Computed values

- orthorhombic CaLu2N4Zr (Fmm2, No. 42): DFT (r2SCAN) theoretical density 8.38 g/cm^3, formation energy with respect to competing phases 42 meV/atom, cohesive energy per atom 6.32 eV/atom
- trigonal AgScSe2 (P-3m1, No. 164), (0001) plane strained biaxially by -0.75%: DFT-PBEsol average electron effective mass 0.37 mₑ
- KLaMo2O8 (I-4): DFT (r2SCAN) modulus of elasticity in shear 33 GPa, modulus of elasticity in tension 86 GPa
- B1 rubidium chloride: PET-OMAD-S (machine-learned potential) cell volume per atom 35.0 Å³/atom; vs measured: volume 35.63 Å³/atom (diffraction)
- orthorhombic FeLi2Ni5O8 (Cmmm, No. 65): r2SCAN+U harmonic volumetric phonon heat capacity ρc_v at 298 K calculated with r²SCAN+U 3.73 MJ/(m³·K)
- rhombohedral YBO3 (yttrium borate) (R-3c, No. 167): DFT (r2SCAN) calculated minimum direct energy gap 5.80 eV
- monoclinic Ge2N4Si (P21/m, No. 11), neutral vacant germanium site (Va_Ge) (site 1 of 2), simulation box of 28 atoms: hybrid DFT (HSE06) calculated largest energy gap near the Fermi level 1.969 eV, calculated HOMO-LUMO gap 0.000 eV, largest single-site spin moment (m_max) 0.787 μB
- tetragonal Br5CsSn2 (I4/mcm, No. 140): r2SCAN+rVV10 magnetic moment per atom 0.00 μ_B/atom
- monoclinic BiCl4Tl (P2/c, No. 13): r2SCAN, of the electrons alone, at long wavelengths linear birefringence 0.101, index of refraction 1.977
- cubic RbF (rubidium fluoride) (Fm-3m, No. 225), uniaxial [110] strain of +1%: hybrid DFT (HSE06) calculated band gap Eg 8.04 eV; vs measured: unstrained RbF (NaCl structure, Fm-3m): band gap 10.3 eV
- hexagonal AuGaLi (P-62m, No. 189): DFT (r2SCAN) K0 71 GPa
- VFeP (F-43m): PET-OMat-S (machine-learned potential) minimum optical phonon frequency ω_min at the Γ point (imaginary modes negative) 312.9 cm⁻¹
- cubic K2RhTl (Fm-3m, No. 225): DFT (r2SCAN) theoretical density 5.30 g/cm^3, cohesive energy per atom 1.74 eV/atom, Fermi-level density of states 0.431 per eV per atom
- orthorhombic Ag2Se3Si (Cmc21, No. 36): hybrid DFT (HSE06) calculated band gap Eg 1.48 eV
- orthorhombic ordered Si0.25Ge0.75O2 (Immm, No. 71), +3% equibiaxial strain in (001), other strain components zero: HSE06@PBE calculated lowest direct band-gap energy E_dir 3.239 eV
- cubic MnO2 (manganese dioxide) (Pa-3, No. 205): r2SCAN+U maximum local magnetic moment 2.63 μB, magnetisation μ0M 0.00 T, E(lowest non-FM order) − E(FM) -25.6 meV per magnetic atom; vs measured: MnO2 (P42/mnm): ordered moment 2.34 μB (for Mn)
- rhombohedral GeI2Y2 (R-3m, No. 166): r2SCAN+D4 theoretical density 5.08 g/cm^3, formation energy with respect to competing phases -58 meV/atom
- monoclinic B2H2Na2O5 (P2/c, No. 13): hybrid DFT (HSE06) εs 6.4
- Heusler Cu2HfAl (Fm-3m): DFT (r2SCAN) theoretical density 9.45 g/cm^3, cohesive energy per atom 4.79 eV/atom, Fermi-level density of states 0.28 per eV per atom
- hexagonal lithium peroxide (P63/mmc, No. 194), (11-20) plane strained biaxially by -1.5%: DFT-PBEsol E(ε) − E(0) 2.584 meV/atom, avg. in-plane stress (+ = tension) -2.858 GPa
- 2H-silver gallium oxide: DFT (LDA) cell volume per atom 11.5 Å³/atom; vs measured: AgGaO2 (Pna21): volume 13.59 Å³/atom (293 K, diffraction)
- rutile tin dioxide (P42/mnm, No. 136): PW91 calculated band gap Eg 1.09 eV; vs measured: band gap 3.5 eV (rutile)
- La4Ac (R-3m): DFT-PBEsol square-wire resistivity ρ (w = 8 nm, T = 300 K) 96.0 uOhm cm
- Cr3Si-type GeV3: optB86b-vdW calculated band gap Eg 0.00 eV; vs measured: band gap 0 eV (A15, a metal, no gap)